Calculated properties

BaLiPO$_{4}$ (space group P31c) by r²SCAN → theoretical density 4.03 g cm⁻³, decomposition energy ΔE$_{d}$ (compound minus competing phases) 7 meV atom⁻¹, energy of cohesion 5.55 eV/atom
La$_{2}$PI$_{2}$ (space group P$\bar{3}$m1) by vdW-DF-cx → energy per unit area required to peel a layer from the bulk 14.7 meV/Å²
HgNa$_{2}$O$_{2}$ (space group I4/mmm), biaxially strained by -4.5% in the (001) plane by r²SCAN → electron band mass 0.58 m₀
A15 Mo$_{3}$Ge by r²SCAN → bulk modulus K 253 GPa
Cs2HfI6 (space group P-3m1) by r2SCAN+rVV10 → theoretical density 5.18 g cm⁻³, decomposition energy ΔE$_{d}$ (compound minus competing phases) 21 meV atom⁻¹, energy of cohesion 3.31 eV/atom
CuZr$_{2}$H$_{2}$ (space group I4/mmm) by r2SCAN+D3 → theoretical density 6.71 g cm⁻³, decomposition energy ΔE$_{d}$ (compound minus competing phases) 52 meV atom⁻¹, density of states at the Fermi level 0.66 per eV per atom
MoWS$_{3}$Se (space group P3m1), selenium-site bismuth, 1/4 substitution by HSE06 → calculated maximum gap around the Fermi energy 0.958 eV, calculated E$_{LUMO}$ − E$_{HOMO}$ 0.000 eV
EuTl3 (space group C2/m) by r²SCAN → formation energy from the elements -0.3 eV/atom
niningerite (MgS), under uniaxial strain of +3% in the [110] direction by GGA-PBEsol → longitudinal sound speed in the polycrystalline material 7.337 km s⁻¹, transverse elastic wave velocity in the polycrystal 4.441 km s⁻¹, Debye temperature from elastic constants 561.0 K
trirutile-type MoLi$_{2}$F$_{6}$ (space group P4$_{2}$/mnm) by r2SCAN+U → current spin polarization P (maximized over direction) 0.0 %, largest altermagnetic band splitting 0.00 eV, average altermagnetic spin splitting 0.000 eV, energy by which the lowest altermagnetic ordering is favored over its best non-AM competitor 0.0 meV per magnetic atom
Mn2GeO6 (space group P21/c) by r²SCAN → theoretical density 5.56 g cm⁻³, energy of cohesion 4.98 eV/atom
PbCdNa$_{7}$ (space group F222) by r2SCAN, from the optical spectrum → Drude plasma frequency 3.82 eV
ZrCuTe$_{2}$ (space group Pm) by r2SCAN+rVV10 → formation energy from the elements -0.6 eV/atom
Bi$_{2}$LuO$_{4}$I (space group P4/mmm) by vdW-DF-cx → theoretical density 9.13 g cm⁻³, decomposition energy ΔE$_{d}$ (compound minus competing phases) -37 meV atom⁻¹
NiCs$_{2}$O$_{2}$ (space group I4/mmm) by r2SCAN+rVV10 → minimum interband spacing to the next-higher band over near-edge electron states 0.00 eV, minimum VB1–VB2 splitting over states near the VBM 0.01 eV
Ta2FeB2 (space group P4/mbm) by PBEsol+DMFT at 600 K with a fixed double counting, paramagnetic → DMFT spectral gap in the paramagnetic state 0.0 eV, maximum DMFT instantaneous local moment √⟨m_z²⟩ 2.14 μB, largest screened local moment along one axis from paramagnetic DMFT 1.6 μB
Al$_{4}$P$_{3}$As (space group R3m) by r²SCAN → length of lattice vector a 3.905 angstrom, c lattice constant 38.27 angstrom, theoretical density 2.719 g cm⁻³, mean NN distance 2.378 angstrom
AlGaScN$_{3}$ (11$\bar{2}$0) (space group P3m1), film thickness 6.1 Å by GGA-PBE → calculated direct band gap 0.836 eV
KTeF$_{7}$ (space group Fmm2) by r²SCAN → formation energy from the elements -2.3 eV/atom
Cu3Au-type Ir$_{3}$Nb by GGA-PBEsol → length of lattice vector a 3.882 angstrom, theoretical density 19.00 g cm⁻³, mean NN distance 2.745 angstrom; vs experiment: a = 3.893 Å (diffraction), density 18.8 g/cm³ (L12)
Au3Pb (space group Pm-3m) by GGA-PBEsol → lowest ω$_{opt}$(Γ) (< 0 if imaginary) 49.39 cm⁻¹
Cs2NaGaAs2 (space group Ibam) by GGA-PBE → theoretical density 4.26 g cm⁻³, decomposition energy ΔE$_{d}$ (compound minus competing phases) -37 meV atom⁻¹, energy of cohesion 2.35 eV/atom
NbC (space group P$\bar{6}$m2) by GGA-PBEsol → Debye temperature from elastic constants 551.6 K; vs experiment: NbC (NaCl type, Fm-3m): Debye temperature 761 K (calorimetric)
Zn$_{2}$SSe (space group C222), neutral zinc vacancy, +0.75% biaxial strain in the (110) plane (cubic {100}), 32-atom supercell by GGA-PBE (remark: doubtful: the moment doesn't fit the electron count, so bands are partly filled on this k-mesh) → cell spin magnetic moment 0.888 μB, highest spin moment of any atom 0.108 μB
V$_{2}$LaB$_{6}$ (space group Immm) by GGA-PBE → bulk modulus K 213 GPa
Na2BiCuCl6 (space group R3) by r2SCAN+rVV10 → ε(0) 7
orthorhombic Cu$_{5}$CsS$_{3}$ by r2SCAN+rVV10 → theoretical density 5.55 g cm⁻³, decomposition energy ΔE$_{d}$ (compound minus competing phases) 0 meV atom⁻¹, energy of cohesion 3.89 eV/atom
K2Si4O9 (space group P63/m), neutral Si vacancy by r²SCAN → M$_{tot}$(with vacancy) − M$_{tot}$(pristine) 0.00 μB
AuKPo (space group P6$_{3}$/mmc) by r²SCAN → theoretical density 7.30 g cm⁻³, decomposition energy ΔE$_{d}$ (compound minus competing phases) -26 meV atom⁻¹, energy of cohesion 2.79 eV/atom, density of states at the Fermi level 0.05 per eV per atom
Cs2BaCl4 (space group I-42d) by GGA-PBE → formation energy from the elements -2.2 eV/atom
BaP8 (space group P-1), gap: HSE06, wavelength: 589, thickness: 500 by an independent-particle absorption spectrum (r2SCAN, shifted to HSE06's gap) → calculated absorption onset relative to the band gap 0.54 eV, spread in the absorption edge across light polarizations 0.16 eV, absorption coefficient at 589 nm 25.05 per μm, maximum theoretical power conversion efficiency (PCE) of a solar absorber layer 500 nm thick 13.0 %, real refractive index (589 nm) 3.56, refractive-index anisotropy at 589 nm 0.549
NiFeO(SO4) (space group C2/c) by r2SCAN+U → maximum local magnetic moment 3.39 μB, μ_0M_s 0.00 T, E(lowest non-FM order) − E(FM) -26 meV per magnetic atom